Computed values

magnesium(10-10)/monolayer MoSi2N4 junction; r²SCAN+rVV10; unrelaxed W_sep: 0.243 J/m^2; interlayer spacing at the contact: 3.39 Å; WF of the contact: 3.68 eV; vacuum level with the sheet relative to that without it: -0.131 eV
amorphous 39Al2O3-41.2SiO2-8.1Li2O-11.8SrO (mol%); r²SCAN+rVV10 (remark: a learned potential made the glass); vibrational specific heat (harmonic, T = 100 K): 0.258 J/g·K; vibrational specific heat (harmonic, T = 150 K): 0.414 J/g·K; vibrational specific heat (harmonic, T = 200 K): 0.548 J/g·K; vibrational specific heat (harmonic, T = 250 K): 0.657 J/g·K; vibrational specific heat (harmonic, T = 300 K): 0.746 J/g·K; vibrational specific heat (harmonic, T = 400 K): 0.873 J/g·K
Sn3GeO8 (Cmmm), (110) surface; r²SCAN; surface energy γ: 1.38 J/m^2
WMoS4 (P-6m2), W vacancy; r²SCAN+rVV10 with HSE06 band edges; zero-phonon transition energy for electron capture by the q = 0 defect: 0.94 eV; d_FC (electron capture, initial charge state 0): 0.06 eV; luminescence band maximum for radiative capture of an electron by the defect with charge 0: 0.88 eV; luminescence band width at room temperature for capture of an electron by the defect with charge 0: 0.13 eV
CeHf3O8 (P1); r²SCAN; fixed-lattice dE_CBM/dT at room temperature: 0.00 meV/K; zero-point renormalization of the conduction band minimum at fixed lattice parameters: -542 meV; CB edge energy shift ΔE_c at room temperature excluding lattice expansion: -550 meV
tetragonal Rb2MnCl4 (dirubidium manganese tetrachloride) (I4/mmm, #139); DFT-LDA; cell volume per atom: 26.4 Å^3/atom [experimental value: volume 29.40 Å³/atom (diffraction)]
amorphous 58HfO2-29SiO2-13TiO2 (mol%); r²SCAN+rVV10 (remark: a learned potential made the glass); Cahill-Pohl lower limit to the thermal conductivity at room temperature: 0.91 W m⁻¹ K⁻¹; Cahill-Pohl lower limit to the thermal conductivity at high T: 1.0 W m⁻¹ K⁻¹; longitudinal elastic wave speed: 4.74 km/s; transverse sound velocity: 2.55 km/s
tetragonal CoIrGa2 (P4/mmm, #123); r²SCAN; shear elastic modulus: 87.3 GPa; E: 230 GPa; Poisson ratio (ν): 0.32; ρ_calc: 12.7 g cm⁻³; bulk modulus of elasticity: 211 GPa; universal anisotropy: 0.41
cubic Rh3BiH (Pm-3m, #221); r²SCAN; nearest-neighbour bond length d(Rh–H): 2.02 Å; nearest-neighbour bond length d(Rh–Bi): 2.86 Å
cubic Mg4SSe3 (Pm-3m, #221), external pressure of 12 GPa; r²SCAN; lowest Γ-point phonon frequency excluding acoustic modes (imaginary reported as negative): 97.59 1/cm; κ_l,avg (300 K): 23.86 W m⁻¹ K⁻¹; κ_l,avg (300 K, no isotope scattering): 25.09 W m⁻¹ K⁻¹
KNaSO4 (P-3m1); HSE; calculated energy band gap: 7.19 eV
tetragonal Ti2NbSi2 (P4/mbm, #127); r²SCAN; per-atom electron population of the occupied Ti(3d) states: 3.0; normalized first moment of the occupied Ti 3d projected density of states about E_F: -1.80 eV; per-atom electron population of the occupied Nb(4d) states: 4.4; normalized first moment of the occupied Nb 4d projected density of states about E_F: -1.85 eV; per-atom electron population of the occupied Si(3p) states: 3.0; normalized first moment of the occupied Si 3p projected density of states about E_F: -3.42 eV
orthorhombic NdNiGe2 (Cmcm, #63); r²SCAN; resistivity × MFP, worst axis: 23.3 ×10⁻¹⁶ Ω m²
barytocalcite barium calcium carbonate; r²SCAN; square root of the per-axis mean-square displacement (MSD) of Ba at 298 K: 0.099 Å; square root of the per-axis mean-square displacement (MSD) of Ca at 298 K: 0.087 Å; square root of the per-axis mean-square displacement (MSD) of C at 298 K: 0.093 Å; square root of the per-axis mean-square displacement (MSD) of O at 298 K: 0.121 Å
orthorhombic MgRuGa2 (Cmcm, #63), ruthenium-99 Mössbauer spectra; r²SCAN; ruthenium isomer shift referenced to metallic ruthenium: -0.37 mm/s; quadrupolar coupling constant at the Ru nucleus: 0.14 mm/s; V_zz at the Ru nucleus: 1.84 ×10²¹ V/m²; Ru quadrupolar asymmetry parameter η_Q: 0.47
orthorhombic Ba7Ge6 (Pnma, #62), (121) face, top layer a half layer of Ba4Ge4, then Ba3Ge; r²SCAN; E_vac − E_F: 2.14 eV
orthorhombic CGeSi6 (Amm2, #38); PET-OMat-S (machine-learned potential); cell volume per atom: 17.9 Å^3/atom
monoclinic Ca2P2Se6 (P21/c, #14), (100) face, top layer Se, then Se and Ca, from the bulk band edges; r²SCAN; CBM depth below vacuum: 3.31 eV
orthorhombic Ca2PF (Pmmn, #59); r²SCAN; E_hull: 23 meV/atom; E_coh: 4.52 eV/atom; ρ_calc: 2.55 g cm⁻³
monoclinic Ru2Te3Se (Pm, #6); r²SCAN+rVV10; 11 component of the elastic stiffness tensor in Voigt notation: 38.0 GPa; 12 component of the elastic stiffness tensor in Voigt notation: 29.5 GPa; 13 component of the elastic stiffness tensor in Voigt notation: 32.5 GPa; 22 component of the elastic stiffness tensor in Voigt notation: 166 GPa; 23 component of the elastic stiffness tensor in Voigt notation: 52.7 GPa; 33 component of the elastic stiffness tensor in Voigt notation: 158 GPa
CuMnS2 (I-42d), (110) surface; r²SCAN; E_vac − E_F: 5.71 eV
tetragonal MgTiN2 (I41/amd, #141), (101) face, top layer MgN, then TiN, from the bulk band edges; HSE; surface ionization energy: 4.00 eV
rhombohedral Sc8C4N (R-3m, #166); r²SCAN; α_s (opaque sample): 60 %; luminous transmittance T_lum for a 10 nm thin film: 35 %; hyperbolic spectral bandwidth Δ(ħω): 0.00 eV; mean imaginary part of the interband dielectric function from 800 to 2500 nm: 13
orthorhombic SrPdCuZn2 (Imm2, #44); r²SCAN; D(E_F): 0.44 per eV per atom
tetragonal BeGeSb2 (I-42d, #122), (001) face, top layer a half layer of Sb, then BeGe, from the bulk band edges; r²SCAN+rVV10; CBM depth below vacuum: 4.36 eV
C26H26N2S4 (P1); HSE; calculated energy band gap: 2.12 eV
Li3LaNp2S6 (C2/m); r²SCAN; E_hull: 41 meV/atom; E_coh: 4.89 eV/atom; ρ_calc: 5.14 g cm⁻³; formation energy E_f calculated with spin–orbit coupling (SOC): -1.931 eV/atom
triclinic ZnLuGaSeTe3 (P1, #1); GGA-PBEsol; cell volume per atom: 31.1 Å^3/atom
a-P9Se91; r²SCAN+rVV10 (remark: a learned potential made the glass; this method failed its lab check; its conductivities tend to be low); 600 K thermal conductivity by the Allen-Feldman (AF) method: 0.136 W m⁻¹ K⁻¹
monoclinic Ba2YAlO5 (P21/c, #14), at 300 kelvin; r²SCAN; cubic force at classical thermal amplitudes (% of harmonic): 15; percent 4-phonon contribution to τ⁻¹ of heat-carrying phonons: 12; percentage contribution of tunneling to thermal conductivity: 24
orthorhombic C7H18N2 (Cmc21, #36); r²SCAN+rVV10; cell volume per atom: 7.2 Å^3/atom
tetragonal Mn3Pd4Sn (I4/mmm, #139); r²SCAN+SOC; magnetocrystalline anisotropy energy per unit volume: -0.54 MJ/m³; magnetic anisotropy ΔE: -0.14 meV per magnetic atom; spin-only magnetisation: 0.43 T